Measured properties

Task: give the experimental result for MnH10S2N4O8 (P-1, 25 atoms per cell, 120 K, diffraction).
Answer: cell volume 222.8 Å³

Q: What cell volume has been measured for PbFBr (E0_1 type, P4/nmm, 6 atoms per cell)?
A: 133.6 Å³.

Q: What cell volume has been measured for C8H10FeN4O6S2 (P-1, Z = 1, 300 K, diffraction)?
A: 315 Å³.

Q: What cell volume has been measured for Dy4Rh7Ge6 (U4Re7Si6 type, Im-3m, Z = 2)?
A: 577.2 Å³.

Q: What cell volume has been measured for CeCu2Si2 (ThCr2Si2 type, I4/mmm, Z = 2, 298 K)?
A: 166.4 Å³.

Q: What cell volume has been measured for CaTiO3 (Pnma, 20 atoms per cell, 298 K, diffraction)?
A: 223.6 Å³.

Task: give the experimental result for Sn4Pd (Aea2, Z = 4, diffraction).
Answer: cell volume 471.1 Å³

Task: give the experimental result for NiAsRh (P4/nmm, 6 atoms per cell, diffraction).
Answer: cell volume 78.3 Å³

Task: give the experimental result for TiAu2 (I4/mmm, Z = 2, diffraction).
Answer: cell volume 100.4 Å³

Task: give the experimental result for C11H7 (P-1, Z = 4, 200 K, diffraction).
Answer: cell volume 715.9 Å³

Q: What cell volume has been measured for W6CCl18 (P-62c, Z = 2, diffraction)?
A: 1207 Å³.

Q: What cell volume has been measured for InPt3 (Cu3Au type, Pm-3m, Z = 1)?
A: 63.52 Å³.

Q: What cell volume has been measured for SrSi2 (P4332, 12 atoms per cell, polycrystal, powder X-ray diffraction)?
A: 279 Å³.

Task: give the experimental result for BiOCl (PbFCl type, P4/nmm, Z = 2, 299 K).
Answer: cell volume 111.6 Å³

Q: What cell volume has been measured for Al2SiO5 (Pnma, Z = 4, diffraction)?
A: 331.8 Å³.

Q: What cell volume has been measured for AgH3BrN (P21/m, 12 atoms per cell, 100 K, diffraction)?
A: 165 Å³.

Q: What cell volume has been measured for FeS (troilite, P-62c, 24 atoms per cell, polycrystal, 298 K, X-ray diffraction)?
A: 362.9 Å³.

Q: What cell volume has been measured for Bi2Te7Cl8 (P-1, Z = 2, diffraction)?
A: 1039 Å³.

Q: What cell volume has been measured for BaAu5 (P6/mmm, Z = 1, diffraction)?
A: 127.4 Å³.

Task: give the experimental result for ErMn2 (P63/mmc, Z = 4, diffraction).
Answer: cell volume 208.2 Å³

Q: What cell volume has been measured for EuIr2Ge2 (CeAl2Ga2 type, I4/mmm, Z = 2)?
A: 183.5 Å³.

Task: give the experimental result for Ba2YIrO6 (cubic ordered double perovskite, Fm-3m, Z = 4, 300 K, powder X-ray diffraction).
Answer: cell volume 582.2 Å³

Task: give the experimental result for CsK2Mn3P4ClO14 (P2/c, Z = 2, 293 K, diffraction).
Answer: cell volume 764.1 Å³

Task: give the experimental result for ZnS (F-43m, Z = 4, diffraction).
Answer: cell volume 152.7 Å³

Q: What cell volume has been measured for MnH12C4O8 (P-1, 25 atoms per cell, 293 K, diffraction)?
A: 215 Å³.

Task: give the experimental result for Na3Li3Fe2F12 (garnet, Ia-3d, 160 atoms per cell, X-ray powder diffraction).
Answer: cell volume 1903 Å³

Q: What cell volume has been measured for Ta5Si3 (hexagonal, P63/mcm, Z = 2, stabilized by carbon, nitrogen and boron)?
A: 251.3 Å³.

Q: What cell volume has been measured for MgTm2Se4 (normal spinel, Fd-3m, 56 atoms per cell, powder XRD)?
A: 1515 Å³.

Task: give the experimental result for V (bcc, Im-3m, 2 atoms per cell).
Answer: cell volume 27.82 Å³